Reported measurements

compound, source, unit cell volume
"K2CoH8C2O10 (P21/c, Z = 2, diffraction)", experimental, "476.1 Å³, or 10.35 Å³ per atom"
"Er2Ge2O7 (P41212, Z = 4, diffraction)", experimental, "566.9 Å³, or 12.88 Å³ per atom"
"CsSm2CuSe4 (Cmcm, Z = 4, diffraction)", experimental, "892.2 Å³, or 27.88 Å³ per atom"
"SmH2 (fluorite, Fm-3m, 12 atoms per cell)", experimental, "155.3 Å³, or 12.94 Å³ per atom"
"BaTiSi3O9 (benitoite, P-6c2, 28 atoms per cell)", experimental, "372.8 Å³, or 13.31 Å³ per atom"
"ErPO4 (xenotime, I41/amd, Z = 4, single crystal, single-crystal X-ray diffraction)", experimental, "281.5 Å³, or 11.73 Å³ per atom"
"V2O5 (C2/m, 14 atoms per cell, diffraction)", experimental, "173.9 Å³, or 12.42 Å³ per atom"
"SiC (P63mc, 16 atoms per cell, diffraction)", experimental, "165.4 Å³, or 10.34 Å³ per atom"
"PrCrO3 (Pnma, Z = 4, 10 K, neutron powder diffraction)", experimental, "229.5 Å³, or 11.48 Å³ per atom"
"MoH2C2NO3 (Pbca, Z = 8, 293 K, diffraction)", experimental, "785 Å³, or 10.90 Å³ per atom"
"ZrO2 (Fm-3m, 12 atoms per cell, diffraction)", experimental, "129.9 Å³, or 10.83 Å³ per atom"
"Rb4CdBr6 (R-3c, hexagonal axes, 66 atoms per cell, diffraction)", experimental, "2393 Å³, or 36.26 Å³ per atom"
"Sm2O3 (I213, 80 atoms per cell, diffraction)", experimental, "1277 Å³, or 15.97 Å³ per atom"
"Zn4B6SeO12 (I-43m, Z = 2, 40 K, diffraction)", experimental, "453.1 Å³, or 9.85 Å³ per atom"
"PbSb2O6 (P-31m, Z = 1, single crystal, single-crystal X-ray diffraction)", experimental, "130.4 Å³, or 14.49 Å³ per atom"
"DyAlGe (Cmcm, Z = 4, 295 K, powder X-ray diffraction)", experimental, "239.5 Å³, or 19.96 Å³ per atom"
"ZnAl2S4 (spinel, Fd-3m, Z = 8)", experimental, "1000 Å³, or 17.86 Å³ per atom"
"CaTe3O8 (C2/c, Z = 4, diffraction)", experimental, "642 Å³, or 13.37 Å³ per atom"
"LuRh2 (Fd-3m, 24 atoms per cell, diffraction)", experimental, "408.8 Å³, or 17.04 Å³ per atom"
"CuH4C4O6 (P21212, 60 atoms per cell, 200 K, diffraction)", experimental, "524.9 Å³, or 8.75 Å³ per atom"
"FeSb2O4 (schafarzikite, P42/mbc, Z = 4, synthetic)", experimental, "439.9 Å³, or 15.71 Å³ per atom"
"TiO (fcc, Fm-3m, Z = 4, 298 K)", experimental, "73.01 Å³, or 9.13 Å³ per atom"
"Bi2Te3 (tetradymite, R-3m, hexagonal axes, 15 atoms per cell, 298 K)", experimental, "507.2 Å³, or 33.81 Å³ per atom"
"SrFeO3 (perovskite, Pm-3m, Z = 1)", experimental, "57.07 Å³, or 11.41 Å³ per atom"